DFT results

Q: What does PBE0 give for Na5CoSO2 in P4/mmm?
A: The computed band gap is 3.2 eV.

Task: estimate the PBEsol+D3 result for fluorite CdF2.
Answer: computed band gap 2.9 eV
As measured, it has a band gap of 8.0 eV (approximate).

Task: estimate the PBE0@PBE result for AlB3N4 in P-4m2.
Answer: computed band gap 5.3 eV

Task: estimate the r2SCAN result for Cs6AuO2I in P-6m2.
Answer: computed band gap 1.9 eV

Task: estimate the HSE06 result for MgClF in P4/nmm.
Answer: computed band gap 6.1 eV

Q: What does PW91 give for the strontium silicide SrSi2 in P6/mmm?
A: The computed band gap is 0.0 eV.
Experimentally, SrSi2 (SrSi2 type, P4332) has a band gap of 0.04 eV (thermal gap from carrier density at 180-300 K, Hall carrier density).

Q: What does HSE06 give for 4H-SnSe2 in P63mc?
A: The computed band gap is 1.1 eV.
Experimentally, SnSe2 (P-3m1) has a band gap of 1.23 eV (piezoreflectance and absorption).

Q: What does HSE06 give for InAsO4·H2O in P-1?
A: The computed band gap is 4.4 eV.

Task: estimate the HSE06@PBE result for beta-Li3Sb (-0.8% uniaxial deformation along [110]).
Answer: computed band gap 1.2 eV
In experiments on unstrained Li3Sb (β, Fm-3m), the band gap is 1.25 eV.

Task: estimate the r2SCAN result for the cesium lutetium cadmium telluride CsLuCd3Te5 in R3m.
Answer: computed band gap 1.6 eV

Task: estimate the r²SCAN+rVV10 result for the cesium lithium scandium chloride Cs2LiScCl6 in Fm-3m.
Answer: computed band gap 4.2 eV

Task: estimate the r2SCAN result for the tungsten aluminum silicide W9Al2Si in P-3c1.
Answer: computed band gap 0.0 eV

Task: estimate the PBEsol result for L12 ScAl3 in Pm-3m (at 12 GPa).
Answer: computed band gap 0.0 eV

Task: estimate the DD-r²SCANH with spin-orbit coupling result for Rb2HgZnF6 in Fm-3m.
Answer: computed band gap 6.4 eV

Task: estimate the LDA result for TiSi3C4 in P3m1.
Answer: computed band gap 1.0 eV

Task: estimate the r2SCAN result for the rubidium indium gallium hydride Rb2InGaH4 in Amm2.
Answer: computed band gap 1.2 eV